| formula | space group | system | observed | theory | result |
|---|---|---|---|---|---|
| hexagonal Hf$_3$In$_3$Al$_2$ | P$\bar{6}$2m, hexagonal | - | - | DFT (r2SCAN) | free-carrier plasma energy without interband screening 3.33 eV; minimum principal-axis bare plasma energy ħω_p,min 2.08 eV; lowest plasmon energy 14.74 eV; percentage of solar radiation absorbed by an opaque slab 44 %; daylight transmittance of a 10 nm film 20 %; spectral extent of optical hyperbolicity 0.00 eV |
| orthorhombic ZrPd$_5$Au$_2$ | Pbam, orthorhombic | - | - | DFT (r2SCAN) | σ$_{abs}$/V for a small spherical nanoparticle in water at λ = 400–700 nm 13 μm²/μm³; σ$_{abs}$/V for a small spherical nanoparticle in water at λ = 700–1350 nm 3.5 μm²/μm³ |
| cubic K$_2$Pt | Fm$\bar{3}$m, cubic | n-type conduction | - | HSE06 + spin-orbit coupling | (S²σ/τ)_max at room temperature 12 ×10¹⁰ W/(m K² s); (S²σ/τ)_max at T = 600 K 34 ×10¹⁰ W/(m K² s); (S²σ/τ)_max at T = 900 K 65 ×10¹⁰ W/(m K² s) |
| Ir4Bi3SbP4 | P1 | - | - | HSE12 | calculated band gap E$_g$ 0.73 eV |
| γ-KNO$_3$ | - | - | volume = 15.04 Å³/atom (123 K, diffraction) | SevenNet-0 (machine-learned potential) | cell volume per atom 16.4 Å³/atom |
| trigonal BaPr$_2$Se$_3$ | P$\bar{3}$m1, trigonal | - | - | linear response in r2SCAN | λ 0.44 |
| Y3Au5 | P-62m | - | - | PET-OMat-S (machine-learned potential) | bulk modulus B$_0$ 88 GPa |
| monoclinic Ba$_2$PuNbO$_6$ | C2/m, monoclinic | - | - | DFT (r2SCAN) | magnetic moment on the plutonium atom 4.25 μB; magnetic moment on the niobium atom 0.07 μB |
| EuTiO3Cl | C2/m | - | - | hybrid DFT (HSE06) | high-frequency relative permittivity 4.14; index of refraction 2.04; birefringence δ 0.105; reflectivity below the band gap 0.116; electronic contribution to the polarizability 11.3 Å³ per formula unit |
| Cd2CoO4 | P21/c | - | - | r2SCAN+U | hull distance 71 meV per atom; mass per unit volume 7.35 g/cc |
| triclinic Pb$_5$Zr$_4$TiO$_{15}$ | P1, triclinic | - | - | DFT (r2SCAN) | CBM effective mass 2.60 mₑ |
| CaCe2Se4 | I-42d | - | - | r2SCAN+rVV10 shifted to the HSE06 gap | RI (long-wavelength limit) 2.54; high-frequency relative permittivity 6.47; index of refraction n for 589 nm light 2.68; birefringence in the long-wavelength limit 0.023; birefringence at 589 nm 0.023; optical absorption edge at 1 μm⁻¹ (direct transitions only) 2.63 eV |